DFT results

tetragonal HfSiO4 (hafnium orthosilicate) (I41/amd), +0.5% equibiaxial strain in (001); HSE06; cell parameter a: 6.592 Å; c: 5.929 Å; calculated density: 6.975 g/cm3; average nearest-neighbor distance: 1.706 Å; min. Hf–1NN distance: 2.121 Å; distance from hafnium to the furthest atom in its first coordination sphere: 2.245 Å [lab value: unstrained HfSiO4 (hafnon (zircon type), I41/amd): a = 6.572, c = 5.963 Å (synthetic); unstrained HfSiO4 (tetragonal, I41/amd): density 7 g/cm³ (298 K)]
CB4Cl6O (R3m); HSE06+D3; cell parameter a: 11.22 Å; c: 7.609 Å; calculated density: 1.705 g/cm3; average nearest-neighbor distance: 1.613 Å [lab value: a = 11.15, c = 7.586 Å (292 K, diffraction)]
InSb (indium(III) antimonide); PBE; cell parameter a: 6.635 Å [lab value: a = 6.5 Å (zincblende, 300 K, approximate)]
tetragonal Zn2PtTa (P4mm), substitutional Mn on the Ta site, on 1 of 8 sublattice sites; r²SCAN; cell parameter a: 2.852 Å; c: 7.321 Å; average of the 12 shortest interatomic distances from the doping site: 2.789 Å; relative variation of the volume per atom: -0.429 %